Experimental results

Measurements on TiC (NaCl type, Fm-3m, Z = 4) yield a unit cell volume of 80.54 Å³.
By experiment, one obtains for LiC6 (first-stage graphite intercalation compound, P6/mmm, Z = 1) a unit cell volume of 59.48 Å³.
Measurements on Fe2PO5 (I41/amd, Z = 4, 293 K, diffraction) yield a unit cell volume of 354.7 Å³.
By experiment, one obtains for NaZnSb (P4/nmm, Z = 2, diffraction) a unit cell volume of 147.7 Å³.
Measurements on Sn (β (white tin), body-centred tetragonal, I41/amd, 4 atoms per cell) yield a unit cell volume of 108.2 Å³.
By experiment, one obtains for KPO2F2 (Pnma, Z = 4, diffraction) a unit cell volume of 380.8 Å³.
By experiment, one obtains for Sc3CoC4 (high-temperature orthorhombic, Immm, 16 atoms per cell, single crystal, 300 K, single-crystal X-ray diffraction) a unit cell volume of 178.2 Å³.
By experiment, one obtains for Tm4Zn5Ge6 (Cmc21, 60 atoms per cell, diffraction) a unit cell volume of 1165 Å³.
Measurements on TlTbTe2 (R-3m, hexagonal axes, Z = 3, X-ray diffraction) yield a unit cell volume of 409.9 Å³.
Measurements on Na2CO3 (α, P63/mmc, 12 atoms per cell, 838 K, X-ray diffraction) yield a unit cell volume of 155.1 Å³.
By experiment, one obtains for Nd3Tl (Pm-3m, 4 atoms per cell, diffraction) a unit cell volume of 120.1 Å³.
By experiment, one obtains for ZrCoH3 (Cmcm, 20 atoms per cell, powder, 298 K, diffraction) a unit cell volume of 160.3 Å³.
Measurements on La3BWO9 (hexagonal, P63, Z = 2, 300 K, powder XRD) yield a unit cell volume of 377.8 Å³.
Measurements on ErPd2Si2 (tetragonal ThCr2Si2-type, I4/mmm, Z = 2, 300 K, powder X-ray diffraction) yield a unit cell volume of 165.9 Å³.
Measurements on C6H7NCl2 (P-1, Z = 2, 133 K, diffraction) yield a unit cell volume of 347.2 Å³.
By experiment, one obtains for MgGeO3 (C2/c, 40 atoms per cell, 293 K, diffraction) a unit cell volume of 435.1 Å³.